DFT results

We ran v2-sregTM on LiAlSi2O6 (001) [No. 15] (9.8-Å-thick slab) and found that its theoretical smallest direct gap is 3.451 eV. We ran HSE06 on CaV2O6 [C2/m] and found that its theoretical smallest direct gap is 4.634 eV. We ran M08-SO on GaBr [C2/m] and found that its theoretical smallest direct gap is 2.836 eV. When Sc2WN4 [Fddd] is calculated with vdW-DF2, the theoretical smallest direct gap is 0.774 eV. When Pb4CdSTe4 [No. 160] (applied [11-20]–[1-100] shear of +2.4%) is calculated with HSE06, the theoretical smallest direct gap is 1.128 eV, the energy relative to the unstrained structure is 0.591 meV atom⁻¹ and the shear stress is 0.269 GPa. When Cd5ZnTe6 [No. 157] is calculated with HSE06, the theoretical smallest direct gap is 1.601 eV. When UCdO4 [No. 166] ((0001) biaxial strain, ε = +3%) is calculated with r2SCAN+SOC, the theoretical smallest direct gap is 2.191 eV. We ran HSE06 on Li2HgSiSe4 (100) [No. 121] (14.3-Å-thick slab) and found that its theoretical smallest direct gap is 1.691 eV. When Al2PAs [Pmc21] is calculated with MGGAC, the theoretical smallest direct gap is 2.676 eV. When LuScC3N6 [R3] is calculated with DD-RSH-CAM, the theoretical smallest direct gap is 5.834 eV and the median of the energy distribution of optical transitions is 9.354 eV. We ran HSE06 on Cs2AuI3Br2 [P-1] and found that its theoretical smallest direct gap is 0.654 eV. When Ga4TiO8 [No. 12] is calculated with GLLB-SC, the theoretical smallest direct gap is 4.777 eV. When Al4TeSeS2 [No. 160] (under 1 GPa) is calculated with DD-r2SCANH, the theoretical smallest direct gap is 2.545 eV. When C4H12Br6O4Ta2 [P-1] (-4.5% biaxial strain in the (001) plane, other dimensions held) is calculated with vdW-DF-C09, the theoretical smallest direct gap is 2.480 eV. We ran r2SCANh on ordered Sn1.5Ge1.5N4 [No. 166] and found that its theoretical smallest direct gap is 2.080 eV. When cubic KTO ((110) biaxial strain, ε = -2%) is calculated with HSE06, the theoretical smallest direct gap is 4.072 eV, the energy relative to the unstrained structure is 14.86 meV atom⁻¹ and the average in-plane stress (tensile positive) is -9.375 GPa. In the lab, unstrained KTaO3 (Pm-3m) shows a smallest direct gap of 4.35 eV (single crystal, spectroscopic ellipsometry).